DFT results

tetragonal SrNiRhAs2 in P4/nmm by r²SCAN -> rigidity modulus 50.8 GPa, Young's modulus of elasticity 132 GPa, ν 0.30, ρ_calc 7.49 g/cm3, bulk modulus under hydrostatic loading 111 GPa, A_U 0.27
KYP2O7 in Cmcm, electrons by r²SCAN+SOC -> peak τ-scaled power factor σS²/τ at room temperature 3.0 ×10¹⁰ W/(m K² s), peak τ-scaled power factor σS²/τ at 900 K 15 ×10¹⁰ W/(m K² s)
monoclinic zirconium dioxide in P2_1/c, Hf–N defect pair (Hf_Zr–N_O) by HSE06 (remark: Hf_Zr–N_O(+5) may not be converged) -> magnetic moment (q = +5) 0 μB
wurtzite cadmium sulphide by HSE06 -> calculated minimum direct band gap 2.23 eV, calculated E_gap with SO coupling 2.22 eV [experiment: band gap 2.5 eV, band gap 2.42 eV (bulk)]
FeScSe3 in P3m1 by r²SCAN+rVV10 -> maximum local magnetic moment 3.46 μB, saturation magnetization 0.00 T, ferromagnetic stabilization energy relative to the lowest competing magnetic order -345 meV per magnetic atom
cubic TiNiCuAl in F-43m by EAM (force field) -> average volume per atom 14 A^3/atom
tetragonal Hf2Ni2GaBi in P-4m2 by PBEsol -> C33 250.2 GPa, C44 69.75 GPa, ν_VRH 0.265, polycrystalline P-wave velocity 4.519 km/s, polycrystalline transverse sound velocity 2.557 km/s, Θ_D (elastic) 323.7 K
Y4RhBi in P21/m by r²SCAN -> magnetic moment 0.1 μB per atom
tetragonal Hf2TiPt4Sb4 in I-42m by r²SCAN+SOC (remark: The undoped crystal's own electrons and holes change the coefficient by 10 μV/K or more up to 10¹⁸ per cm³ at 900 K, and the second set's often at heavier doping and lower temperature too. Those values hang on the gap, and on giving electrons and holes the same relaxation time. HSE06 gives these bands a gap of 1.19 eV) -> undoped Seebeck coefficient α at 600 K (scattering rate ∝ DOS) -577 μV/K, undoped Seebeck coefficient α at 900 K (scattering rate ∝ DOS) -273 μV/K
Mg2LaSi2 in P4/mmm, Zn substituting for Si, 1 in 16 by PBEsol -> energy of substitution 0.7 eV
triclinic CoAu2Te5 in P-1 by r²SCAN+rVV10 -> ρ_calc 8.66 g/cm3, energy relative to competing phases 25 meV atom⁻¹, atomization energy per atom 3.24 eV atom⁻¹, density of states at the Fermi level 0.23 per eV per atom
rhombohedral NaPb2GaI6 in R3 by r²SCAN+rVV10 -> average volume per atom 41 A^3/atom
MgInNpCl6 in P-31c, 237Np Mössbauer spectrum by r²SCAN -> δ(Np) relative to NpAl2 29 mm/s
tetragonal YBiOS2 in P4/nmm by r²SCAN+rVV10 -> shortest Y–O bond length 2.24 angstrom, shortest Bi–S bond length 2.51 angstrom
Ba2Mg2P3 in C2/m, electrons by r²SCAN+SOC (remark: The undoped crystal's own electrons and holes change the coefficient by 10 μV/K or more up to 10¹⁸ per cm³ at 600 K and up to 10¹⁹ at 900 K, and the second set's often at heavier doping and lower temperature too. Those values hang on the gap, and on giving electrons and holes the same relaxation time. r2SCAN usually makes a gap too narrow. HSE06 gives these bands a gap of 0.94 eV) -> S (600 K, doping 1e+18 cm⁻³) -486 μV/K, S (600 K, doping 1e+19 cm⁻³) -397 μV/K, S (600 K, doping 1e+20 cm⁻³) -202 μV/K, S (600 K, doping 1e+21 cm⁻³) -39 μV/K
rhombohedral Sc6O2N in R-3 by r²SCAN -> formation energy -1.8 eV atom⁻¹
Y2Te5O13 in P-1 by r²SCAN+rVV10 -> bulk modulus B_0 47 GPa
tetragonal HfSi5N8 in I-4, under biaxial strain of +2% in the (001) plane by GFN1-xTB (tight binding) -> average volume per atom 11 A^3/atom
Rb2TiSeS2 in Cmcm by r²SCAN+rVV10 -> EFG V_zz (Rb) 3.58 ×10²¹ V/m², EFG asymmetry (Rb) 0.88, absolute value of eQV_zz/h at the rubidium nucleus 11.6 MHz, frequency of the uppermost Rb NQR line 6.48 MHz, EFG V_zz (Ti) 2.32 ×10²¹ V/m², EFG asymmetry (Ti) 0.63
hexagonal Ca3Mg6SnGeSi3 in P6_3, (10-11)-oriented surface by r²SCAN (remark: may be polar) -> surface energy 1.0 J/m^2
tetragonal SrCdAg5 in I-4m2 by LDA (remark: doubtful: it includes the strain energy of another functional's geometry) -> formation energy -0.1 eV atom⁻¹
hexagonal Nb2RuAl3 in P6_3/mmc by r²SCAN -> intraband plasma frequency 3.37 eV, root mean square (RMS) electron velocity on the Fermi surface 3.28 ×10⁵ m/s, ρ_0 × λ 15.5 ×10⁻¹⁶ Ω m², smallest principal plasma frequency 3.22 eV, maximum Drude plasma frequency 3.65 eV, resistivity–mean free path product along the best axis 14.6 ×10⁻¹⁶ Ω m²
helvine (Be3Mn4Si3O12S) by HSEsol -> formation energy -2.6 eV atom⁻¹
Mg3TiTa3N8 in R-3m by r²SCAN -> intraband plasma frequency 3.15 eV, root mean square (RMS) electron velocity on the Fermi surface 4.91 ×10⁵ m/s, ρ_0 × λ 24.8 ×10⁻¹⁶ Ω m², smallest principal plasma frequency 2.60 eV, maximum Drude plasma frequency 3.40 eV, resistivity–mean free path product along the best axis 22.4 ×10⁻¹⁶ Ω m²
orthorhombic ordered MgTe0.75Se0.25 in Pmn2_1 by r²SCAN -> r2SCAN-calculated ε_inf 4.83
Laves phase CsBi2 by r²SCAN+rVV10 -> bare intraband plasma frequency ħω_p 6.06 eV, lowest plasmon frequency 9.24 eV, −Re(ε)/Im(ε) at a wavelength of 633 nm 3.9, percentage of solar radiation absorbed by an opaque slab 18 %, T_lum (film thickness 10 nm) 63 %, average interband ε₂ between 800 and 2500 nm 28
trigonal PbVAsO6 in P312 by r²SCAN (remark: doubtful) -> lowest optical phonon frequency at Γ (imaginary shown as negative) -122.8 cm-1
tetragonal V2CrFe in P4/mmm by r²SCAN -> intraband plasma frequency 4.24 eV, root mean square (RMS) electron velocity on the Fermi surface 4.36 ×10⁵ m/s, ρ_0 × λ 13.0 ×10⁻¹⁶ Ω m², smallest principal plasma frequency 4.12 eV, maximum Drude plasma frequency 4.30 eV, resistivity–mean free path product along the best axis 12.6 ×10⁻¹⁶ Ω m²
Ca2PO3N in Pnma, (100) surface, ending in CaN over half a plane of O, P and Ca, from the bulk band edges by HSE06 -> valence band maximum below the vacuum level 5.9 eV
orthorhombic YMn2GeC in Cmcm by r²SCAN+DMFT at 600 K with a fixed double counting -> smaller of the magnetic-ion shares of the valence and conduction band edge states in DMFT, taken as 0 when no gap exists or a wide band sets it 0.00 %
monoclinic CmIBr2 in C2/m by HSE06 -> calculated energy band gap 4.2 eV
orthorhombic CsTaSeS2 in Cmc2_1 by HSE06 -> calculated energy band gap 0.8 eV